monoclinic C₁₂H₆S₆ (space group C2/c)
functional: HSE06+D3(BJ)
volume: 13.5 Å³/atom

ZrV2N3 (space group R32)
functional: MACE-MPA-0 (machine-learned potential)
volume: 9.8 Å³/atom

triclinic Cd₁₅Ga₁₆GeO₁₆N₁₆ (space group P1)
functional: HSE06
volume: 13.4 Å³/atom

Au5Sn2Sb2 (space group C2/m)
functional: r2SCAN+rVV10
volume: 23.6 Å³/atom

InAl3P4 (space group Pmm2)
functional: LDA
volume: 21.1 Å³/atom

cubic CaY₂O₄ (space group Fd3̄m)
functional: r2SCAN+rVV10
volume: 15.7 Å³/atom

rhombohedral ordered Ga₀.₇₅Al₀.₂₅N (space group R3m), uniaxial strain ε = -1.6% along [112̄0]
functional: r²SCAN
volume: 11.0 Å³/atom

rock-salt LuTe (space group Fm3̄m)
functional: r2SCAN+rVV10
volume: 26.9 Å³/atom
expt.: volume 26.48 Å³/atom (diffraction)

orthorhombic LaAgInGa₂ (space group Imm2)
functional: PET-OMAD-S (machine-learned potential)
volume: 21.6 Å³/atom

cubic Fr₂AgGaF₆ (space group Fm3̄m), (111) plane strained biaxially by +0.75%
functional: PBEsol
volume: 17.5 Å³/atom

WRh3 (space group Pm-3m)
functional: LDA
volume: 13.7 Å³/atom
expt.: WRh3 (P63/mmc): volume 14.00 Å³/atom (diffraction)

tetragonal Pd₂InSn (space group P4/mmm)
functional: HSE06
volume: 18.6 Å³/atom